{"formula": "Zr3Cu2Tl2", "sg": "Cmmm", "xc": "r2SCAN", "bulk elastic modulus [GPa]": 108}
{"formula": "Co2MnGa(100)/MgS(100) junction", "xc": "r2SCAN+rVV10", "minimum distance across the interface d_min [angstrom]": 2.35, "interface dipole [eV]": 1.70}
{"formula": "MgO", "sg": "Fm-3m", "case": "B on Mg's site next to Na on Mg's site", "xc": "HSE06", "ε(+/0) − E_v [eV]": 0.33, "E_c − ε(+/0) [eV]": 6.21, "ε(0/-) − E_v [eV]": 6.35, "E_c − ε(0/-) [eV]": 0.20, "ε(-/2-) − E_v [eV]": 6.43, "E_c − ε(-/2-) [eV]": 0.12}
{"formula": "BaRe2C2", "sg": "I4/mmm", "xc": "r2SCAN", "crystal density [g/cc]": 9.91, "E_coh per atom [eV per atom]": 6.23, "density of states at the Fermi level [per eV per atom]": 0.817}
{"formula": "BaSrPdSi", "sg": "R3m", "xc": "r2SCAN+rVV10", "ΔE_f [eV per atom]": -0.58}
{"formula": "Ti4RhPd", "sg": "P4/mmm", "xc": "SCAN", "mean density of states in a window of roughly ±0.2 eV centred on E_F [states/eV per atom]": 0.623}
{"formula": "YPtCuAl2", "sg": "I4mm", "xc": "r2SCAN", "stiffness matrix element C11 [GPa]": 135, "stiffness matrix element C12 [GPa]": 107, "stiffness matrix element C13 [GPa]": 104, "stiffness matrix element C33 [GPa]": 158, "stiffness matrix element C44 [GPa]": 52.3, "stiffness matrix element C66 [GPa]": 45.9}
{"formula": "wurtzite zinc(II) oxide", "case": "nitrogen–silver complex (N_O–Ag_Zn)", "xc": "PBE0", "ε(3+/2+) − E_v [eV]": 0.62, "ε(2+/0) − E_v [eV]": 1.33, "ε(0/-) − E_v [eV]": 1.63}
{"formula": "bilayer with MoSi2N4 on top of GaS", "xc": "r2SCAN+rVV10 with HSE06 band edges", "remark": "this method failed a lab check: barrier for holes", "valence band offset of GaS with respect to MoSi2N4 [eV]": -0.842}
{"formula": "Ba3Sn5(110)", "sg": "Cmcm", "case": "Sn termination above Sn and 2 Ba", "xc": "r2SCAN", "vertical relaxation of surface tin (negative towards the centre of the slab) [angstrom]": 0.10}
{"formula": "Pd2SbTe3", "sg": "P-3m1", "xc": "HSE06", "calculated E_g [eV]": 0.00}
{"formula": "wolframite indium tantalate", "sg": "P2/c", "case": "temperature: 300, grain: 20, mass of: In, mass: 24.3", "xc": "Boltzmann equation in r2SCAN, with In's mass set to 24.3", "off-diagonal share of the phonon thermal conductivity at room temperature from r2SCAN Boltzmann transport with one atomic species assigned a different mass [%]": 3.00, "Γ_4ph/Γ_total of heat-carrying phonons at room temperature (r2SCAN, BTE, mass of one element changed) [%]": 3.0, "Λ_50 at room temperature (phonon BTE, r2SCAN, mass of one element changed) [nm]": 69.6, "κ_ph,a (300 K, r2SCAN BTE, modified mass for one atomic species) [W/m·K]": 12.25, "b-axis lattice thermal conductivity at room temperature (BTE, r2SCAN) with the atomic mass of one element changed [W/m·K]": 9.66, "κ_L along c at room temperature (r2SCAN BTE, mass of one atomic species changed) [W/m·K]": 16.47}
{"formula": "orthorhombic lanthanum orthoferrite", "sg": "Pnma", "measured": "formation enthalpy = -1374 kJ/mol, or -2.848 eV/atom (298 K)", "xc": "RPBE", "ΔE_f [eV per atom]": -2.25}
{"formula": "Ce2GeAt2", "sg": "P-3m1", "xc": "r2SCAN+rVV10 shifted to the HSE06 gap", "ordinary refractive index at 589 nm": 2.88, "n_c(589 nm)": 3.59}
{"formula": "Zn16Si16Sb31P", "sg": "C2", "xc": "HSEsol", "net magnetization [μB per atom]": 0.00}
{"formula": "MgZr2Cu2", "sg": "P4/mbm", "xc": "r2SCAN", "bulk elastic modulus [GPa]": 106}
{"formula": "HfZr2NiPd3As4", "sg": "Pm", "xc": "HSE06", "calculated E_g [eV]": 0.00}
{"formula": "HfSnO4", "sg": "Cmmm", "case": "positive charge carriers (holes)", "xc": "HSE06+SOC", "peak relaxation-time-normalized power factor at room temperature [×10¹⁰ W/(m K² s)]": 5.3, "peak relaxation-time-normalized power factor at 600 K [×10¹⁰ W/(m K² s)]": 15, "peak relaxation-time-normalized power factor at 900 K [×10¹⁰ W/(m K² s)]": 30}
{"formula": "Fe4Si", "sg": "I4/m", "xc": "r2SCAN+SOC", "total spin magnetisation (μ₀M_spin) [T]": 2.02}
{"formula": "KCu2OsBr8", "sg": "P-1", "xc": "r2SCAN+U+rVV10", "convex hull distance ΔE_hull [meV/atom]": 45, "crystal density [g/cc]": 4.74, "spin-orbit-corrected formation energy per atom [eV per atom]": -0.595}
{"formula": "La5Mo2O12", "sg": "P1", "xc": "r2SCAN+U", "net magnetization [μB per atom]": 0.00}
{"formula": "BaVF4", "sg": "Cmcm", "xc": "r2SCAN+U", "remark": "has imaginary modes; without LO-TO splitting", "maximum zone-center phonon frequency (no LO-TO splitting) [cm-1]": 570}
{"formula": "Ba4SnAt4", "sg": "C2/m", "xc": "r2SCAN+rVV10", "convex hull distance ΔE_hull [meV/atom]": 11, "crystal density [g/cc]": 5.52, "spin-orbit-corrected formation energy per atom [eV per atom]": -1.385}
{"formula": "Li4CrNbO6", "sg": "C2", "xc": "HSE06", "maximum absolute site-projected moment within Cr spheres [μB]": 2.44}
{"formula": "RbVF4·2H2O(100)", "sg": "C2/c", "case": "half a plane of Rb termination above H", "xc": "r2SCAN+U", "direction-averaged surface stress (tensile positive) [N/m]": 0.4}
{"formula": "Ba3Pt2Zn", "sg": "Pnma", "xc": "r2SCAN", "⟨V_Bader⟩(Ba) [Å3]": 30.6, "⟨V_Bader⟩(Pt) [Å3]": 38.3, "⟨V_Bader⟩(Zn) [Å3]": 20.3}
{"formula": "orthorhombic zinc germanium nitride", "sg": "Pna21", "xc": "r2SCAN+rVV10", "maximum acousto-optical figure of merit n⁶p²/(ρv³) for longitudinal sound waves [10⁻¹⁵ s³/kg]": 4.26, "largest Brillouin scattering figure of merit n⁷p²/ρv [10⁻⁹ m² s/kg]": 73.0, "pressure dependence of the mean index of refraction d⟨n⟩/dP [10⁻³ per GPa]": -4.05, "stress-optical constant C_max [per TPa]": 5.26}
{"formula": "Au2HfIn", "sg": "Fm-3m", "xc": "r2SCAN", "net magnetization [μB per atom]": 0.00}
{"formula": "RbLaS2(10-14) deposited on CuPN2(101)", "xc": "r2SCAN+rVV10 with HSE06 band edges", "valence band offset of RbLaS2 with respect to CuPN2 [eV]": 0.0906, "conduction band offset of RbLaS2 with respect to CuPN2 [eV]": 0.230}
{"formula": "TiNiCuZn", "sg": "F-43m", "xc": "r2SCAN", "reflectance at 450 nm [%]": 46, "reflectance at 550 nm [%]": 52, "reflectance at 633 nm [%]": 50, "reflectance at 650 nm [%]": 48}
{"formula": "WCoNi", "sg": "Imm2", "xc": "r2SCAN", "stiffness matrix element C44 [GPa]": 145, "stiffness matrix element C55 [GPa]": 123, "stiffness matrix element C66 [GPa]": 199}
{"formula": "tetragonal ZrO2(100) deposited on Si(100)", "measured": "the interface of Si with ZrO2: valence band offset = 3.2 eV (in size), conduction band offset = 1.4 eV (ZrO2's edge is the higher, derived from valence band offset and gap, photoemission)", "xc": "r2SCAN+rVV10 with HSE06 band edges", "valence band offset of ZrO2 with respect to Si [eV]": -3.96, "conduction band offset of ZrO2 with respect to Si [eV]": 0.615}